Calculated properties

Formula, Space group, Case, Functional, Remark, Result, observed
BaB2C6, No. 8, -, r²SCAN, -, formation enthalpy -0.25 eV/atom, -
HfCo4Ge2, No. 136, -, PBE, -, magnetic moment per atom 0.00 μB/atom, -
LiCuTe, No. 216, -, r²SCAN, -, formation enthalpy -0.62 eV/atom, -
Ba3Ti2Tc2O11, Cmm2, -, r²SCAN, -, formation enthalpy -2.82 eV/atom, -
WO3 (tungstia), No. 38, -, r²SCAN, -, formation enthalpy -2.30 eV/atom, WO3 (P21/c): formation enthalpy = -842.9 kJ/mol
Ni3Al4, No. 166, -, EAM (force field), doubtful: it relaxed to a cell whose proportions differ from the given one's by over 8%, G_Hill 34.16 GPa; Hill-averaged Young's modulus 88.91 GPa; stiffness matrix element C11 117.6 GPa; stiffness matrix element C12 49.38 GPa; stiffness matrix element C13 47.79 GPa; stiffness matrix element C33 150.2 GPa, -
Mn2As2O7, C2/m, -, a test of r2SCAN+U's magnetic order (no splitting calculated), -, HSE06 mean altermagnetic band splitting 0.000 eV, -
LiHg2In, No. 123, -, "r2SCAN+rVV10, for the best-conducting or the mean polarisation", -, lowest plasmon energy (best-conducting or mean polarization) 9.78 eV, -
GdPtSn, F-43m, -, r²SCAN, -, formation enthalpy -1.06 eV/atom, -
zinc-blende ZnSe, No. 216, (001)-plane biaxial strain: -1%, PBEsol, -, polycrystalline longitudinal elastic wave velocity vl 4.435 km s⁻¹; transverse acoustic velocity vT in polycrystalline form 2.300 km s⁻¹; Debye temperature (elastic) 273.0 K, "unstrained ZnSe (F-43m): longitudinal speed of sound = 4.27 km/s (298 K), transverse speed of sound = 2.46 km/s, Debye temperature = 273 K"
LiNb3Te6, No. 164, -, r2SCAN+D4, -, calculated density 6.88 g cm⁻³; E_hull (compound itself excluded from the hull) 14 meV atom⁻¹; density of states at the Fermi energy 0.49 per eV per atom, -
O3-sodium cobalt oxide, No. 166, -, LDA, -, calculated smallest direct gap 0.826 eV, -
Bi2Te2Se, No. 166, "2D sheet, N = 2 layers", PET-MAD-S 1.6+D3(BJ) (machine-learned potential), -, energy of cleavage 0.35 J/m^2, -
AcInSi, No. 74, (013) facet, r²SCAN, -, E_surf 0.76 J/m^2, -
Na2LiInAs2, No. 72, -, HSE06, -, calculated minimum direct band gap 1.26 eV, -
HgZnI4, No. 50, -, vdW-DF-cx, -, formation enthalpy -0.39 eV/atom, -
KSeO3, P21/m, -, HSE06, -, calculated minimum direct band gap 5.27 eV, -
NaN3 (sodium azide), No. 166, "+1.6% biaxial strain in (0001), no Poisson relaxation", LDA, -, calculated smallest direct gap 4.346 eV, -
MnPF6, No. 148, -, r2SCAN+U, -, calculated minimum direct band gap 2.41 eV, -
Ga2AlP2Sb, No. 119, -, PET-OMat-S (machine-learned potential), -, wavenumber of the lowest-lying optical phonon at the Brillouin zone centre (negative if imaginary) 65.80 cm^-1; isotropic average of the lattice thermal conductivity tensor at 300 K 16.45 W m⁻¹ K⁻¹; κL perpendicular to c at 300 K 19.11 W m⁻¹ K⁻¹; average κL at 300 K (isotopically pure) 16.71 W m⁻¹ K⁻¹, -
RbNaMg2H6, No. 123, -, r2SCANh, -, calculated electronic band gap 3.87 eV, -
CoCuAl3, P3m1, -, MACE-MPA-0 (machine-learned potential), -, stiffness matrix element C44 77.42 GPa; Poisson's ratio (Hill) 0.253; polycrystalline longitudinal elastic wave velocity vl 7.108 km s⁻¹; transverse acoustic velocity vT in polycrystalline form 4.090 km s⁻¹; Debye temperature (elastic) 559.7 K, -
GeAs, -, sheet, r²SCAN, doubtful: it includes the strain energy of another functional's geometry, formation enthalpy -0.04 eV/atom, -
Na2Ga2O3, No. 12, -, r²SCAN, -, formation enthalpy -1.78 eV/atom, -
K2SrI4, No. 74, -, r2SCAN+rVV10, -, magnetic moment per atom 0.00 μB/atom, -
RhPoBr, No. 12, -, HSE06, -, calculated electronic band gap 1.24 eV, -
SnSi5, No. 119, (001)-plane biaxial strain: +1.5%, LDA, -, V/N 22.3 Å³ per atom, -
ZnSc2Se4 spinel, -, -, HSE06, -, calculated electronic band gap 1.01 eV, "band gap = 1.35 eV (powder, diffuse reflectance)"
Pd6SbTe2, I4mm, -, r²SCAN, -, calculated electronic band gap 0.00 eV, -
c-boron monoarsenide, -, (001)-plane biaxial strain: +2.25%, PBEsol, -, calculated density 5.082 g cm⁻³; mean nearest-neighbour (NN) spacing 2.088 Å; smallest first-neighbour distance of boron 2.088 Å; d_max from B to its first coordination shell 2.088 Å; out-of-plane strain ε⊥ for the (001) orientation -1.168 %, unstrained BAs (F-43m): density = 5.22 g/cm³
Li2Sm2CS2, R-3m, -, PBE, -, calculated density 5.06 g cm⁻³; E_hull (compound itself excluded from the hull) -11 meV atom⁻¹, -
Cs3W5S10F3, No. 1, -, r2SCAN+rVV10, -, magnetic moment per atom 0.00 μB/atom, -